As measured, TlBiS2 (R-3m) has a band gap of 0.4 eV. We ran DFT (r2SCAN) on TlBiS2 (space group Fd-3m) and found that its calculated E_g^dir is 0.38 eV.
When MgBa2Sb2 (space group #72) is calculated with hybrid DFT (HSE06), the calculated E_g^dir is 1.17 eV, the calculated fundamental gap including spin–orbit effects is 1.05 eV and the calculated E_g^dir (with SOC) is 1.15 eV.
When rhombohedral AlBiO3 (space group #161) is calculated with hybrid DFT (HSE06), the calculated E_g^dir is 4.01 eV.
We ran hybrid DFT (HSE06) on OsC3O3Cl2 (space group #12) and found that its calculated E_g^dir is 4.03 eV, its calculated fundamental gap including spin–orbit effects is 3.95 eV and its calculated E_g^dir (with SOC) is 3.95 eV.
When Bi6TeO12 (space group #148) is calculated with hybrid DFT (HSE06), the calculated E_g^dir is 3.73 eV.
We ran hybrid DFT (HSE06) on BaMo2F8 (space group Immm) and found that its calculated E_g^dir is 4.23 eV.
We ran r2SCAN+U on MoNaRbF6 (space group #163) and found that its calculated E_g^dir is 1.94 eV.
When CaCu(AsO4)(OH) (space group P212121) is calculated with hybrid DFT (HSE06), the calculated E_g^dir is 4.00 eV.
We ran hybrid DFT (HSE06) on MgK2Si3O8 (space group #1) and found that its calculated E_g^dir is 6.32 eV and its calculated fundamental gap including spin–orbit effects is 6.23 eV.
We ran hybrid DFT (HSE06) on C18H30O2 (space group #2) and found that its calculated E_g^dir is 4.52 eV and its calculated fundamental gap including spin–orbit effects is 4.40 eV.
We ran GW (G0W0@r2SCAN) on SnCaSr (space group #62) and found that its calculated E_g^dir is 0.84 eV, its Z_VBM is 0.73, its quasiparticle renormalization factor Z at the CBM is 0.74, its calculated fundamental gap including spin–orbit effects is 0.80 eV and its calculated E_g^dir (with SOC) is 0.80 eV.
Experiment gives WCu2O4 (P1) a band gap of 1.97 eV (powder, diffuse reflectance). We ran hybrid DFT (HSE06) on WCu2O4 (space group #2) and found that its calculated E_g^dir is 2.68 eV, its theoretical density is 6.52 g cm⁻³ and its formation energy ΔE_cp relative to the most competing phases is 37 meV per atom.
We ran r2SCAN+U on URa2K3O6 (space group #12) and found that its calculated E_g^dir is 2.15 eV and its calculated fundamental gap including spin–orbit effects is 2.02 eV.
When CaMgPuO6 (space group P-31c) is calculated with hybrid DFT (HSE06), the calculated E_g^dir is 2.26 eV, the calculated fundamental gap including spin–orbit effects is 1.85 eV and the calculated E_g^dir (with SOC) is 1.85 eV.
When MgLiFrPo2 (space group #119) is calculated with hybrid DFT (HSE06), the calculated E_g^dir is 2.12 eV, the calculated fundamental gap including spin–orbit effects is 1.30 eV and the calculated E_g^dir (with SOC) is 1.30 eV.
We ran hybrid DFT (HSE06) on SnNiRb2F6 (space group #225) and found that its calculated E_g^dir is 4.63 eV and its calculated fundamental gap including spin–orbit effects is 4.43 eV.
We ran hybrid DFT (HSE06) on Si2AsPCl2 (space group #143) and found that its calculated E_g^dir is 3.52 eV.
We ran hybrid DFT (HSE06) on GaCrMoO6 (space group P42nm) and found that its calculated E_g^dir is 2.25 eV.
When Au2Na3KAs2 (space group #6) is calculated with hybrid DFT (HSE06), the calculated E_g^dir is 1.14 eV, the calculated fundamental gap including spin–orbit effects is 0.85 eV and the calculated E_g^dir (with SOC) is 1.05 eV.
When TcRbHCl6 (space group #1) is calculated with hybrid DFT (HSE06), the calculated E_g^dir is 2.93 eV.
We ran hybrid DFT (HSE06) on AuCs2F6 (space group #12) and found that its calculated E_g^dir is 2.65 eV and its calculated fundamental gap including spin–orbit effects is 2.57 eV.
When CsAsF4 (space group P21) is calculated with GW (G0W0@r2SCAN), the calculated E_g^dir is 8.69 eV, the Z_VBM is 0.82, the quasiparticle renormalization factor Z at the CBM is 0.86, the calculated fundamental gap including spin–orbit effects is 8.66 eV and the calculated E_g^dir (with SOC) is 8.67 eV.
We ran DFT (r2SCAN) on PuCsTeO6 (space group #74) and found that its calculated E_g^dir is 0.80 eV and its calculated fundamental gap including spin–orbit effects is 0.73 eV.
When AgZnSe2O8 (space group #12) is calculated with hybrid DFT (HSE06), the calculated E_g^dir is 1.96 eV.